monoclinic Cs3La2TbSe6 in #12 was studied in r²SCAN+rVV10, where its electron effective mass along the b axis equals 0.51 m_e, its me* (6° from [100]) equals 0.52 m_e and its me* (6° from c*) equals 0.61 m_e. Within r²SCAN+rVV10 and HSE06, hexagonal Na6MnSe4 in #186 is found to have a 11 component of the elastic stiffness tensor in Voigt notation of 49.0 GPa, a 12 component of the elastic stiffness tensor in Voigt notation of 27.2 GPa, a 13 component of the elastic stiffness tensor in Voigt notation of 18.3 GPa, a 33 component of the elastic stiffness tensor in Voigt notation of 41.1 GPa and a 44 component of the elastic stiffness tensor in Voigt notation of 11.8 GPa. monoclinic MnPdAsO6 in #15 was studied in HSE06, where its theoretical smallest direct band-gap energy Eg,dir equals 1.56 eV. MgNiRhSb in F-43m was studied in r2SCAN, where its Bader volume averaged over Mg sites equals 5.2 Å^3, its Bader volume averaged over Ni sites equals 14.7 Å^3, its Bader volume averaged over Rh sites equals 20.4 Å^3 and its Bader volume averaged over Sb sites equals 20.1 Å^3. Ir2P (111) on top of AgGaSe2 (110) was studied in r²SCAN+rVV10, where its shortest film–substrate distance equals 2.46 Å and its interface dipole barrier equals 0.06 eV. Within r²SCAN+rVV10, monoclinic HfTeSe in #11 is found to have a Hf 5d partial density of states at the Fermi level per eV per Hf atom of 0.034, a Te 5s partial density of states at the Fermi level per eV per Te atom of 0.00, a Te 5p partial density of states at the Fermi level per eV per Te atom of 0.007 and a Se 4p partial density of states at the Fermi level per eV per Se atom of 0.005. monoclinic CaO2 in #15 (+2% uniaxial deformation along [010]) was studied in PBEsol, where its total energy per atom referenced to zero strain equals 1.933 meV per atom and its axial stress under uniaxial loading (tensile positive) equals 2.553 GPa. Within r²SCAN+rVV10, monoclinic YMnTe3 in #11 is found to have a 46 component of the elastic stiffness tensor in Voigt notation of 1.2 GPa. Within r2SCAN, rhombohedral Ba2MgC6O6N6 in #148 (evaluated at temperature T = 600 K) is found to have an upper cut-off frequency enclosing 50% of the integrated spectral thermal conductivity κ(ω) of 66 cm⁻¹ and an upper cut-off frequency enclosing 90% of the integrated spectral thermal conductivity κ(ω) of 171 cm⁻¹. triclinic C16H28Cl2N4PdS2 in #2 was studied in r²SCAN+rVV10 shifted to the HSE06 gap, where its direct absorption onset at α = 1 μm⁻¹ equals 4.98 eV, its theoretical excess of the optical onset over the energy gap equals 0.79 eV, its direct absorption onset at α = 10 μm⁻¹ equals 5.58 eV, its direct optical absorption coefficient α at λ = 589 nm equals 0.00 per μm and its ideal solar cell efficiency for a 0.5 μm thick absorber with direct absorption only equals 0.0 %. Within r²SCAN+rVV10, rhombohedral Cd2Ge2Te3Se in #160 is found to have a density ρ of 5.92 g/cm³, a formation energy with respect to competing phases of 52 meV per atom and a cohesive energy Ec of 2.92 eV per atom. Within LAK, monoclinic VMoS4 in #6 (remark: doubtful: it includes the strain energy of another functional's geometry) is found to have a formation energy per atom of -0.93 eV per atom. Within OFR2, a neutral Zn-on-Mg antisite in MgCd2ZnS4 in R3m (32-atom cell, from the pure elements) (remark: doubtful: it includes the strain energy of another functional's geometry) is found to have a formation energy E_f of 1.33 eV. rhombohedral La8As3Se5 in #166 was studied in r²SCAN+rVV10, where its shear modulus equals 40.8 GPa, its E equals 103 GPa, its negative ratio of transverse to axial strain equals 0.27, its density ρ equals 6.27 g/cm³, its bulk modulus −V(∂P/∂V) equals 73.5 GPa and its universal anisotropy index A^U equals 1.8. Within r2SCAN, monoclinic MgP2 in #14 is found to have an avg. Bader charge (Mg) of 1.61 e and an avg. Bader charge (P) of -0.81 e. monoclinic CuZn13 in #12 was studied in r2SCAN, where its ε2^inter(3 eV) equals 12 and its ε2^inter(5 eV) equals 2.4. monoclinic Nd2W2O9 in #14 was studied in r2SCAN (remark: 4f levels left out), where its energy above the convex hull equals 0.0 meV per atom, its density ρ equals 7.94 g/cm³ and its formation energy with SOC equals -2.970 eV per atom. tetragonal Na3OsH7 in #136 was studied in r2SCAN, where its electron effective mass m* equals 0.81 m_e. Within PBEsol ΔSCF, scaled to measurement, trigonal BaZrTeO6 in #163 is found to have an est. first 4f-to-5d transition energy of Ce(III) in absorption of 3.90 eV. Within r²SCAN+rVV10, trigonal HgAlTeI in #156 is found to have a Hg 5d orbital occupancy per atom of 10, an occupied Hg 5d band center relative to the valence band maximum of -4.61 eV, an Al 3p orbital occupancy per atom of 1.8, a Te 5s orbital occupancy per atom of 1.7, an occupied Te 5s band center relative to the valence band maximum of -10.97 eV and a Te 5p orbital occupancy per atom of 4.4. Te vacancy in CsErCdTe3 in Cmcm (site 8f at 0 0.38 0.54) was studied in DD-RSH-CAM (remark: further charges may be stable; 4f levels left out), where its (0/2+) thermodynamic transition level above the valence band edge equals 0.90 eV and its (0/2+) thermodynamic transition level below the conduction band edge equals 1.65 eV. a rhombohedral Sr3NiPd8(10-11) slab in #160 was studied in r2SCAN, where its surface energy σ equals 1.17 J/m2. Within r2SCAN, orthorhombic CaPdAs2 in #63 is found to have a Pd 4d orbital occupancy per atom of 9.2, an occupied Pd 4d band center relative to the Fermi level of -3.69 eV, an As 4s orbital occupancy per atom of 1.7, an occupied As 4s band center relative to the Fermi level of -11.54 eV, an As 4p orbital occupancy per atom of 3.8 and an occupied As 4p band center relative to the Fermi level of -3.66 eV. Within r²SCAN+rVV10 with HSE06 band edges, a HgF2 (111)/Si (111) stack is found to have a valence band offset (HgF2 relative to Si) of -1.54 eV and a conduction band offset (HgF2 relative to Si) of -0.175 eV.